r2SCAN+rVV10 with HSE06 band edges run on C2/c SrSiO3(11-1) on Fd-3m Gd2Sn2O7(110) (remark: 4f levels left out) finished: valence offset (film less substrate) = -1.18 eV, conduction offset (film less substrate) = 0.727 eV
r2SCAN meta-GGA run on Sc₅PdPt₄ (P4/mmm, #123) finished: wavelength (dip in reflectance) = 440 nm, reflectance (dip in reflectance) = 14 %
GGA-PBEsol run on Al₂BAs₃ (I-4m2, #119), -1.5% biaxial strain in the (001) plane finished: lowest optical phonon at the zone centre (negative if imaginary) = 77.37 cm⁻¹, mean lattice thermal conductivity at 300 K = 38.64 W/(m K), lattice thermal conductivity across the c axis at 300 K = 44.17 W/(m K), mean lattice thermal conductivity at 300 K with a single isotope of each element = 39.11 W/(m K)
r2SCAN meta-GGA run on CaB2C (P42/mbc) finished: plasma frequency = 2.15 eV, rms Fermi velocity = 2.79 ×10⁵ m/s, resistivity times mean free path = 34.4 ×10⁻¹⁶ Ω m², lowest plasma frequency = 1.43 eV, highest plasma frequency = 2.42 eV, resistivity times mean free path along best axis = 26.9 ×10⁻¹⁶ Ω m²
r2SCAN+rVV10 run on C4H11NO6P2 (P-1) finished: volume = 8.4 Å³/atom; vs measured: volume 8.68 Å³/atom (150 K, diffraction)
HSE06 hybrid DFT run on TlPb₄LaSe₆ (I4₁/amd, #141) finished: calculated least direct gap = 0.72 eV
r2SCAN+rVV10 run on Ag₂AlAsSe₄ (I-4, #82), (110)-oriented surface, terminated by AgAlSe₂ over Se, from the bulk band edges finished: surface ionization energy = 5.35 eV
r2SCAN meta-GGA run on PbGe₄SSe₄ (R3m, #160) finished: elastic constant C13 = 22.60 GPa, elastic constant C33 = 29.55 GPa, elastic constant C44 = 25.06 GPa, Poisson's ratio (Hill average) = 0.242, longitudinal speed of sound in a polycrystal = 3.283 km/s, transverse speed of sound in a polycrystal = 1.916 km/s
r2SCAN meta-GGA run on Y₄Ga₁₂Al (Im-3m, #229) finished: mean Bader charge (Y) = 1.58 e, mean Bader charge (Ga) = -0.62 e, mean Bader charge (Al) = 1.10 e
r2SCAN+rVV10 run on PtTeSe (P3m1, #156) finished: wavelength (dip in reflectance) = 740 nm, reflectance (dip in reflectance) = 53 %
r2SCAN+rVV10 run on BaBiSe₃ (C2/m, #12) finished: energy above hull = 112 meV/atom, cohesive energy = 3.69 eV/atom, density = 5.76 g/cm³, formation energy with spin-orbit coupling = -1.069 eV/atom
r2SCAN meta-GGA run on LiCu₃Tc₆Te₃S₈ (R-3c, #167) finished: density = 5.03 g/cm³, energy above competing phases = 24 meV/atom, cohesive energy = 4.46 eV/atom